Computed values

With r2SCAN meta-GGA, we obtain for orthorhombic La₂Ag₃Al in Fmmm, orthorhombic a volume of 25 Å³ per atom. Calculations on Y2Pd9Te in P4/mmm with r2SCAN meta-GGA yield a volume of 17 Å³ per atom. Calculations on tetragonal Mg₄VO₅ in I4/m, tetragonal with r2SCAN+U yield a volume of 9 Å³ per atom. With r2SCAN meta-GGA, we obtain for tetragonal CaZr₄Ir₅ in P4/mmm, tetragonal a volume of 18 Å³ per atom. Calculations on trigonal Li₁₈Hf₈TiN₁₈ in P3̄m1, trigonal with r2SCANh yield a volume of 10 Å³ per atom. Measurements on SrAl2O4 (P21) find a volume of 13.71 Å³/atom (diffraction). Calculations on SrAl2O4 in C2 with r2SCAN meta-GGA yield a volume of 14 Å³ per atom. With r2SCAN meta-GGA, we obtain for Sr2Rh5Zn5 in Pmmm a volume of 17 Å³ per atom. With r2SCANh, we obtain for trigonal Mg₂Ti₃O₈ in P31c, trigonal a volume of 11 Å³ per atom. Calculations on tetragonal SmMn₂Ge₂ in I4/mmm, tetragonal with DFT (PBEsol) yield a volume of 17 Å³ per atom. In experiments on Cu5O2(SeO3)2Cl2 (P21/c), the volume is 14.04 Å³/atom (diffraction). Calculations on parageorgbokiite (Cu₅O₂(SeO₃)₂Cl₂) with r2SCAN meta-GGA yield a volume of 14 Å³ per atom. Calculations on tetragonal SrCa₂LaNi in P4/mmm, tetragonal with CHGNet 0.3.0 (machine-learned potential) yield a volume of 37 Å³ per atom. With r2SCAN meta-GGA, we obtain for tetragonal Ti₂NiPt₂CuAl₂ in P4̄m2, tetragonal a volume of 14 Å³ per atom. Calculations on monoclinic Sc₅CSe₅ in C2/m, monoclinic with r2SCAN meta-GGA yield a volume of 20 Å³ per atom. Calculations on tetragonal Ca₃PtO₄ in I4/mmm, tetragonal with r2SCAN meta-GGA yield a volume of 14 Å³ per atom. In the lab, unstrained MgO (Fm-3m) shows a volume of 9.44 Å³/atom (diffraction). Calculations on periclase (magnesium oxide) (+2.25% [111] uniaxial strain) with WC yield a volume of 10 Å³ per atom. With r2SCAN meta-GGA, we obtain for orthorhombic TaV₃W₄ in Pmmm, orthorhombic a volume of 15 Å³ per atom. Calculations on monoclinic KScGe₂O₆ in C2/c, monoclinic with r2SCAN meta-GGA yield a volume of 13 Å³ per atom. In the lab, KNb4O5F (P4/mmm) shows a volume of 13.15 Å³/atom (diffraction). With r2SCAN meta-GGA, we obtain for tetragonal KNb₄O₅F in P4/mmm, tetragonal a volume of 13 Å³ per atom. With rev-vdW-DF2, we obtain for SiS in Cmc21 a volume of 22 Å³ per atom. In experiments on Na2SiO3 (Cmc21), the volume is 12.58 Å³/atom (diffraction). Calculations on orthorhombic sodium metasilicate in Cmc2₁, orthorhombic with revPBE yield a volume of 14 Å³ per atom. Calculations on tetragonal SrPt₄Au₈ in I4/mmm, tetragonal with r2SCAN meta-GGA yield a volume of 19 Å³ per atom. In the lab, FeP4 (C2221) shows a volume of 14.13 Å³/atom (diffraction). With optB88-vdW, we obtain for alpha-FeP4 in P21/c a volume of 15 Å³ per atom. Calculations on monoclinic EuAsO₃ in P2₁/m, monoclinic with r2SCAN meta-GGA yield a volume of 14 Å³ per atom. With DFT (PBEsol), we obtain for tetragonal WMoSn in I4/mmm, tetragonal (-1% biaxial strain parallel to (001)) a volume of 18 Å³ per atom. Calculations on triclinic C₁₆TeS₂ in P1̄, triclinic with r2SCAN+rVV10 yield a volume of 13 Å³ per atom. With r2SCAN meta-GGA, we obtain for triclinic Mg₂CuInSe₄ in P1, triclinic (Cm-ordered, unlike-pair fraction 54%) a volume of 25 Å³ per atom. With r2SCAN meta-GGA, we obtain for monoclinic BaCo₂NbN₃ in Pm, monoclinic a volume of 15 Å³ per atom. Calculations on orthorhombic LaZnInGa₂ in Imm2, orthorhombic with r2SCAN+SOC yield a volume of 21 Å³ per atom. Calculations on triclinic Li₃TcH₇ in P1, triclinic with r2SCAN meta-GGA yield a volume of 8 Å³ per atom. With r2SCAN meta-GGA, we obtain for Sc2WN4 in P-6m2 a volume of 11 Å³ per atom. In the lab, LuB2 (P6/mmm) shows a volume of 11.26 Å³/atom (diffraction). Calculations on AlB2-type LuB2 in P6/mmm with HISS yield a volume of 11 Å³ per atom. Calculations on Co3Zn2Sn in P-3m1 with optPBE-vdW yield a volume of 13 Å³ per atom.